## Sr3In (space group #123)
r2SCAN meta-GGA results
electron occupation of the 5s subshell per indium atom: 1.7
mean energy of the filled indium 5s states measured from the Fermi level: -5.11 eV
electron occupation of the 5p subshell per indium atom: 3.0
mean energy of the filled indium 5p states measured from the Fermi level: -1.15 eV

## PtAu (space group #65)
r2SCAN meta-GGA results
imaginary part of the interband dielectric function at 3 eV: 9.0
imaginary part of the interband dielectric function at 5 eV: 5.9

## CaC2 (space group #205), temperature: 600, bands: hse06, doping: 21
Boltzmann transport at a constant relaxation time (r2SCAN's bands fitted to HSE06's, with spin-orbit coupling) results
S (p-type, 10²¹ cm⁻³, 600 K, constant τ): 265 μV K⁻¹
hole conductivity effective mass at p = 10²¹ cm⁻³ and 600 K: 3.31 m₀
Fermi surface complexity factor at a hole concentration of 10²¹ cm⁻³ and 600 K: 3.9
p-type PF_max (600 K, τ = 10 fs): 59.7 μW/(cm K²)
(S²σ)_max for hole doping along the highest-PF axis (CRTA, τ = 10 fs, T = 600 K): 59.7 μW/(cm K²)
best-to-worst-axis S²σ ratio at 600 K, at the hole concentration that maximizes the best-axis S²σ: 1.0

## C13H16N2S (space group P-1)
r2SCAN+rVV10 results
formation energy from the elements: -0.06 eV per atom

## Pd4CuGaAs (space group P4/mmm)
r2SCAN meta-GGA results
electron occupation of the 4d subshell per palladium atom: 9.2
mean energy of the filled palladium 4d states measured from the Fermi level: -3.63 eV
electron occupation of the 3d subshell per copper atom: 9.7
mean energy of the filled copper 3d states measured from the Fermi level: -3.02 eV
electron occupation of the 4s subshell per gallium atom: 1.2
mean energy of the filled gallium 4s states measured from the Fermi level: -7.38 eV

## TlAgPb2Cl6 (space group #146)
r2SCAN+rVV10 results
formation energy from the elements: -1.19 eV per atom

## Cs4H2BrF (space group #74)
r2SCAN+rVV10 shifted to the HSE06 gap results
static index of refraction (electronic only): 1.64
optical dielectric constant: 2.70
n(589 nm): 1.68
birefringence in the long-wavelength limit: 0.003
birefringence Δn at 589 nm: 0.003
V_d: 25

## Rb2TcBr5Cl (space group #107)
r2SCAN + spin-orbit coupling results
Cl orbital moment for magnetization along the c axis: 0.000 Bohr magnetons
Cl orbital moment for magnetization along [1 −1 0]: 0.003 Bohr magnetons

## ordered MgS0.25Se0.5Te0.25 (space group #160)
PET-MAD-S 1.6 (machine-learned potential) results
lowest zone-center optical phonon frequency (negative if imaginary): 39.63 cm^-1

## SrV4O10 (space group P-1)
r2SCAN+U results
root-mean-square displacement of Sr along one axis at 298 K: 0.096 Å
root-mean-square displacement of V along one axis at 298 K: 0.069 Å
root-mean-square displacement of O along one axis at 298 K: 0.092 Å

## Fe5Ni3 (space group #65)
r2SCAN meta-GGA results
volume: 11.4 Å³ per atom

## Na4SnO4 (space group P-1), (010) surface, ending in O over O and 2 Na
r2SCAN meta-GGA results
surface relaxation Δz of the outer O atoms (relative to the slab center, outward positive): -0.17 Å

## BaMg2Sb2(10-11) covered by HgF2(110)
r2SCAN+rVV10 results
separation work: 2.96 J m⁻²
shortest interfacial contact distance: 1.86 Å

## RuCd8Sn7Sb8As8 (space group #1)
r2SCAN+rVV10 results
ρ: 5.82 g/cc
formation energy with respect to competing phases: 80 meV atom⁻¹
cohesive energy (E_coh): 2.83 eV per atom

## AgGaO2 (space group Pna21), electrons
r2SCAN + spin-orbit coupling results
remark: The undoped crystal's own electrons and holes change the coefficient by 10 μV/K or more up to 10¹⁸ per cm³ at 600 K and up to 10¹⁹ at 900 K, and the second set's often at heavier doping and lower temperature too. Those values hang on the gap, and on giving electrons and holes the same relaxation time. r2SCAN usually makes a gap too narrow. HSE06 gives these bands a gap of 1.78 eV
maximum power factor divided by relaxation time at 300 K: 2.0 ×10¹⁰ W/(m K² s)
maximum power factor divided by relaxation time at 600 K: 5.6 ×10¹⁰ W/(m K² s)
maximum power factor divided by relaxation time at 900 K: 10 ×10¹⁰ W/(m K² s)

## NiMnSe2 (space group P-3m1)
r2SCAN meta-GGA results
T_C: 562 K
magnetic ordering temperature in the mean-field approximation: 665 K
Weiss temperature: -409 K
magnon bandwidth W: 264 meV
spin-wave stiffness coefficient: 685 meV Å²
exchange stiffness constant A_ex: 12 pJ/m

## Mg2PdO4 (space group #74), free carriers (electrons)
r2SCAN + spin-orbit coupling results
remark: The undoped crystal's own electrons and holes change the coefficient by 10 μV/K or more up to 10¹⁸ per cm³ at 900 K, and the second set's often at heavier doping and lower temperature too. Those values hang on the gap, and on giving electrons and holes the same relaxation time. r2SCAN usually makes a gap too narrow. HSE06 gives these bands a gap of 2.47 eV
Seebeck coefficient α for a doping density of 1e+18/cm³ at 300 K: -579 μV K⁻¹
Seebeck coefficient α for a doping density of 1e+19/cm³ at 300 K: -382 μV K⁻¹
Seebeck coefficient α for a doping density of 1e+20/cm³ at 300 K: -198 μV K⁻¹
Seebeck coefficient α for a doping density of 1e+21/cm³ at 300 K: -68 μV K⁻¹

## P63/mmc C(0001) on Fm-3m RbCl(100)
r2SCAN+rVV10 results
shortest interfacial contact distance: 3.36 Å
interface dipole (ID): -0.0657 eV

## SrPdSi2 (space group #63)
HSE06 hybrid DFT results
computed bandgap: 0.00 eV

## Mg2FeRuO6 (space group R3)
r2SCAN+U results
m_e* (DOS): 3.1 m₀
effective DOS N_c (T = 300 K): 1.4e+20 per cm³
energy distance to the next-lowest conduction band with the same spin orientation: 0.23 eV
absolute energy difference between the majority- and minority-spin conduction band edges: 0.84 eV
m_h*: 3.3 m₀
hole density-of-states effective mass: 6.6 m₀

## HfSe3/ZrS2 van der Waals heterostructure
HSE06 with r2SCAN's spin-orbit shift results
computed energy gap of the bottom layer: 1.981 eV
computed energy gap of the top layer: 1.053 eV

## hexagonal NbB2
r2SCAN meta-GGA results
plasma frequency: 8.7 eV
v_F,rms: 0.89 ×10⁶ m/s
Allen–Dynes logarithmically averaged phonon energy: 30 meV
ħω̄_2: 44 meV
λ⟨ω²⟩: 1500 meV²
phonon energy at 50% of the integrated e-ph coupling strength λ: 25 meV

## K2B12F12(011) (space group #15), outermost layer F (out of B2F), subsurface a half-occupied layer of F, F (out of 3 F), B, B, BF, F, 2 F (out of 3 F), a half-occupied layer of F, 2 B (out of B2F) and BF
r2SCAN meta-GGA results
E − E_VBM of occupied surface states: 0.67 eV
isotropic part of the surface stress tensor (positive for tension): 0.1 N/m

## Ca3ZnAl (space group #63)
r2SCAN meta-GGA results
modulus of elasticity in shear: 17.9 GPa
tensile modulus: 44.6 GPa
Poisson's ratio: 0.24
ρ: 2.46 g/cc
K: 28.9 GPa
universal anisotropy index A^U: 0.64

## CoAs2O6 (space group #162), double counting: following, kelvin: 600
r2SCAN+DMFT at 600 K, paramagnetic results
energy gap from paramagnetic DMFT: 3.5 eV
maximum single-axis long-lived local moment of the paramagnetic phase from DMFT: 2.89 Bohr magnetons
largest equal-time local moment along one axis in DMFT: 2.91 Bohr magnetons

## Y3Sc3AsS5 (space group #8)
DFT (PBEsol) results
volume: 19.3 Å³ per atom

## TaRuCoZn (space group #216)
HSE06 hybrid DFT results
remark: doubtful
computed bandgap: 0.24 eV

## LuBi(BO3)2 (space group #148), antisite Bi on the Lu sublattice (Bi_Lu), in the growth that favours it most
r2SCAN with HSE06 band edges results
remark: further charges may be stable
defect formation energy with E_F halfway between the VBM and CBM: 0.08 eV

## Ca2NiCoN2 (space group P42/mnm)
r2SCAN + spin-orbit coupling results
spin-only saturation magnetization μ₀M_s: 0.13 T

## Ti (space group #69)
r2SCAN meta-GGA results
remark: metallic, and in good metals electrons carry most of the heat
Pugh's ratio B/G: 3.88
v_l: 5.32 km/s
transverse wave speed c_T: 2.33 km/s
v_m: 2.63 km/s
T_D: 301 K
amorphous limit of the lattice thermal conductivity: 0.82 W/m·K
lab value: Ti (P63/mmc): longitudinal speed of sound = 6071 m/s, transverse speed of sound = 3182 m/s, or 3.182 km/s (293 K), mean speed of sound = 3.539 km/s (polycrystal, 298 K, Debye average of ultrasonic velocities); Ti (α, P63/mmc): Debye temperature = 420 K (calorimetric)

## Mg2GeS4 (space group Pnma), Ge on Mg's site, site 4a at 0 0 0
r2SCAN with HSE06 band edges results
remark: further charges may be stable
zero-phonon line for electron capture in charge state +1: 2.13 eV
Franck-Condon shift d_FC for capture of an electron by a center of charge +1: 0.50 eV
⟨ħω⟩ (e⁻ capture, initial q = +1): 35 meV
Huang–Rhys factor S (lower bound, electron capture, q = +1): 14.1
classical barrier height E_b for radiationless electron capture at defect charge +1: 1.33 eV
peak photon energy emitted if electron capture by the +1 charge state is radiative: 1.63 eV

## SrLa2Te4 (space group I-42d)
HSE06 hybrid DFT results
computed bandgap: 1.90 eV